First-principles data

[DFT (LDA)] CdI2-type GeS2: volume = 19 Å³ per atom; vs experiment: GeS2 (I-42d): volume 22.88 Å³/atom (diffraction)
[r2SCAN with HSE06 band edges] Y(SeO3)F [P21/m], Cr on Y's site, in the growth that favours it most: formation energy with Fermi level at valence band top (charge +3) = 1.06 eV, formation energy with Fermi level at valence band top (charge +2) = 0.34 eV, formation energy with Fermi level at valence band top (charge +1) = 0.74 eV, formation energy with Fermi level at valence band top (charge 0) = 1.30 eV, formation energy with Fermi level at valence band top (charge -1) = 5.14 eV, formation energy with Fermi level at valence band top (charge -2) = 9.57 eV
[r2SCAN+rVV10] (ClF2)(AsF6) [C2/c]: gap slope with pressure = -51.9 meV/GPa, calculated gap slope with log volume = 0.75 eV, calculated least direct gap slope with log volume = 0.85 eV, hydrostatic bulk modulus = 14.4 GPa
[DFT-r2SCAN] monoclinic IrZn8Ga2 [C2/m, No. 12], 193Ir nuclear gamma resonance (NGR) spectrum: isomer shift against Ir metal (Ir) = -0.69 mm/s
[r2SCAN+rVV10] monoclinic C10H22N4O10 [C2, No. 5]: elastic constant (C11) = 59.8 GPa, elastic constant (C12) = 21.1 GPa, elastic constant (C13) = 28.3 GPa, elastic constant (C22) = 42.7 GPa, elastic constant (C23) = 17.1 GPa, elastic constant (C33) = 47.1 GPa
[DFT-r2SCAN] tetragonal CoNiAl2 [P4/mmm, No. 123], fixed CoNiZn2 cell: density of states within about 0.2 eV of the Fermi level = 0.302 states/eV per atom, mean Fermi velocity = 6.234 10⁵ m/s
[DFT-r2SCAN] orthorhombic Ta3Ir4Ga [Pmmm, No. 47]: plasma frequency = 5.87 eV, rms Fermi velocity = 5.86 ×10⁵ m/s, resistivity times mean free path = 9.11 ×10⁻¹⁶ Ω m², lowest plasma frequency = 2.78 eV, highest plasma frequency = 7.37 eV, resistivity times mean free path along best axis = 5.70 ×10⁻¹⁶ Ω m²
[r2SCAN+rVV10] K3Pr2DyTe6 [C2/m]: electrons per atom (filled shells, Te 5p) = 4.8, band centre from the valence band top (filled shells, Te 5p) = -1.57 eV
[DFT-r2SCAN] tetragonal TiTaN2 [P4/mmm, No. 123]: volume = 10 Å³ per atom
[DFT-r2SCAN] orthorhombic InCuSb2 [Cmmm, No. 65] (remark: doubtful): mean Fermi velocity = 8.249 10⁵ m/s
[DFT-r2SCAN] tetragonal CaAuGa3 [I4mm, No. 107]: reflectance (450 nm) = 55 %, reflectance (550 nm) = 62 %, reflectance (633 nm) = 61 %, reflectance (650 nm) = 59 %
[r2SCAN+rVV10] monoclinic SiTeS [P21/c, No. 14]: energy above hull = 28 meV/atom, cohesive energy = 3.86 eV/atom, density = 3.57 g/cm³, formation energy with spin-orbit coupling = -0.385 eV/atom
[r2SCAN+rVV10 with HSE06 band edges] rhombohedral NaScO2(0001)/trigonal SnS2(0001) heterostructure: valence offset (film less substrate) = 1.20 eV, conduction offset (film less substrate) = 4.71 eV
[DFT-r2SCAN] tetragonal Mg2Ir2Ga [P4/mbm, No. 127]: quadrupole coupling size (Ga) = 77.2 MHz, highest NQR line (Ga) = 38.6 MHz
[r2SCAN with HSE06 band edges] BP(001) with a NbC overlayer (remark: this method failed a lab check: a barrier's change between two contacts on one III–V crystal; this method failed a lab check: a barrier's change between two nitrides or other such compounds on Si or Ge): electron barrier = 1.44 eV, hole barrier = 0.51 eV
[DFT-r2SCAN] monoclinic KNaTiO3 [C2/c, No. 15]: electron Frohlich coupling = 7.93, hole Frohlich coupling = 6.34, mean longitudinal polar phonon = 57 meV
[DFT-r2SCAN] monoclinic BiGa2AlO6 [C2/c, No. 15]: electrons per atom (filled shells, Bi 6s) = 1.8, band centre from the valence band top (filled shells, Bi 6s) = -7.91 eV, electrons per atom (filled shells, Bi 6p) = 1.2, band centre from the valence band top (filled shells, Bi 6p) = -3.50 eV, electrons per atom (filled shells, Ga 4s) = 0.5, band centre from the valence band top (filled shells, Ga 4s) = -5.93 eV
[DFT-r2SCAN] tetragonal LaNiCuGe2 [P4/nmm, No. 129] (remark: metallic, and in good metals electrons carry most of the heat): bulk over shear modulus = 1.85, longitudinal sound speed = 5.00 km/s, transverse sound speed = 2.80 km/s, mean sound speed = 3.12 km/s, Debye temperature = 357 K, minimum lattice thermal conductivity = 0.87 W/(m K)
[DFT-HSE06] triclinic VTe4O12 [P1, No. 1]: calculated least direct gap = 2.61 eV, calculated band gap with spin-orbit coupling = 2.57 eV
[r2SCAN shifted to the HSE06 gap] monoclinic NaCo5S8 [C2/m, No. 12]: calculated onset above band gap = 0.39 eV, onset of direct absorption at 10 per μm = 1.54 eV, direct absorption at 589 nm = 42 per μm, efficiency of an ideal solar cell 0.5 μm thick by direct absorption = 21.4 %
[r2SCAN shifted to the HSE06 gap with spin–orbit coupling] Cs2Pb(CO3)2 [R-3m]: onset of direct absorption at 1 per μm = 4.89 eV, calculated onset above band gap = 0.13 eV, onset of direct absorption at 10 per μm = 5.27 eV, direct absorption at 589 nm = 0.00 per μm, efficiency of an ideal solar cell 0.5 μm thick by direct absorption = 0.0 %
[r2SCAN+rVV10] tetragonal Ti2NbBi [P4/mmm, No. 123]: bulk modulus = 130 GPa
[LDA (VWN)] trigonal NiPtSb2 [P-3m1, No. 164]: density of states within about 0.4 eV of the Fermi level = 0.539 states/eV per atom
[r2SCAN shifted to the HSE06 gap] triclinic ZnGa2TeS3 [P1, No. 1]: refractive index at 589 nm (at 45° from a) = 2.65, refractive index at 589 nm (at 54° from b) = 2.66, refractive index at 589 nm (at 49° from c) = 2.70